First-principles data

rhombohedral perovskite CsGeBr3 by r²SCAN+rVV10 → isochoric heat capacity (50 K) 82.0 J/(mol K), isochoric heat capacity (100 K) 108.0 J/(mol K), isochoric heat capacity (200 K) 119.5 J/(mol K), isochoric heat capacity (298 K) 122.5 J/(mol K), isochoric heat capacity (600 K) 124.0 J/(mol K), isochoric heat capacity (1000 K) 124.5 J/(mol K)
TaNb2Si3Ge3 (C2) by PBEsol+DMFT → electronic heat capacity coefficient γ 9.774 mJ/(mol K²)
titanium tantalum nitride (Ti3TaN) (Pm-3m) by PBEsol+DMFT → electronic heat capacity coefficient γ 7.330 mJ/(mol K²)
barium indium oxide (Ba11In6O3) (I4/mcm) by r²SCAN → vibrational entropy (50 K) 220 J/(mol K), vibrational entropy (100 K) 476 J/(mol K), vibrational entropy (200 K) 790 J/(mol K), vibrational entropy (298 K) 982 J/(mol K), vibrational entropy (600 K) 1326 J/(mol K), vibrational entropy (1000 K) 1580 J/(mol K)
Ni3GeSe2 (P63/mmc) by PBEsol+DMFT → electronic heat capacity coefficient γ 16.014 mJ/(mol K²)
tungsten palladium selenide (WPd2Se6) (C2/m) by PBEsol+DMFT → electronic heat capacity coefficient γ 14.769 mJ/(mol K²)
Sc2Pt6B (R-3m) by r²SCAN, harmonic → ratio of the lowest phonon gap's upper edge to its lower (1 if there is no gap) by r2SCAN 2.17, zero-point energy by r2SCAN 32.5 meV per atom, vibrational entropy at 298 K by r2SCAN 330.3 J/(mol K)
intermetallic Pd2Al (Pnma) by r²SCAN → energy above hull 0.0 meV/atom, cohesive energy 4.76 eV/atom, states at Fermi level 0.37 per eV per atom, unenhanced Sommerfeld coefficient 2.64 mJ/(mol K²), density 9.26 g/cm³ [observed: density 9.339 g/cm³ (X-ray)]
LaIr2Si2N (I4/mmm) by r²SCAN → energy above hull 0.0 meV/atom, cohesive energy 6.64 eV/atom, states at Fermi level 0.32 per eV per atom, unenhanced Sommerfeld coefficient 4.50 mJ/(mol K²), density 10.26 g/cm³, formation energy with spin-orbit coupling -1.242 eV/atom
Pu2H2TeSe (P-3m1) by r²SCAN → energy above hull 12 meV/atom, cohesive energy 3.94 eV/atom, states at Fermi level 0.35 per eV per atom, unenhanced Sommerfeld coefficient 4.92 mJ/(mol K²), density 10.05 g/cm³, formation energy with spin-orbit coupling -1.265 eV/atom
intermetallic CoAg2Cu (P4/mmm), lattice fixed to that of CoPt2Cu by PBEsol+DMFT → electronic heat capacity coefficient γ 103.32 mJ/(mol K²)
intermetallic Y10CoAl3 (P6_3/mmc) by r²SCAN → energy above hull 14 meV/atom, cohesive energy 4.29 eV/atom, states at Fermi level 0.77 per eV per atom, unenhanced Sommerfeld coefficient 25.3 mJ/(mol K²), density 4.47 g/cm³
non-crystalline Ta27.1Lu2O70.8 by r²SCAN+rVV10 (remark: a learned potential made the glass) → vibrational entropy at 300 K 2.47 k_B per atom, zero-point energy 71.3 meV/atom
Zr3Te2 (I4/mmm) by r²SCAN+rVV10, harmonic, at constant volume → harmonic heat capacity at 298 K by r2SCAN 119.5 J/(mol K)
intermetallic TaFe4Al (F-43m) by r²SCAN → energy above hull 47 meV/atom, cohesive energy 5.18 eV/atom, states at Fermi level 0.52 per eV per atom, unenhanced Sommerfeld coefficient 7.32 mJ/(mol K²), density 9.27 g/cm³, formation energy with spin-orbit coupling -0.147 eV/atom
FeSi2 (P4/mmm) by r²SCAN → volume at 300 K 12.44 Å³/atom, density at 300 K 4.98 g/cm³, static bulk modulus 191 GPa, bulk modulus at 0 K 184 GPa, bulk modulus at 300 K 180 GPa, heat capacity at constant pressure at 300 K 65.1 J/(mol K) [observed: volume 12.88 Å³/atom (diffraction), density 4.75 g/cm³ (tetragonal), bulk modulus 182 GPa (α); FeSi2 (Cmce): heat capacity 66.15 J/(mol K) (293 K)]